DFT results

At the an estimate of Ce³⁺'s light (PBEsol ΔSCF and a learned potential's force constants, scaled to measurement) level, AlLaCaGeN4 (P2_1, monoclinic) shows an estimated Ce³⁺ 5d→4f emission energy of 2.22 eV.
At the an estimate of Ce³⁺'s light (r2SCAN+U ΔSCF and a learned potential's force constants, scaled to measurement) level, Al6Sr4O12Se (I-43m, cubic) shows an estimated Ce³⁺ 5d→4f emission energy of 3.66 eV.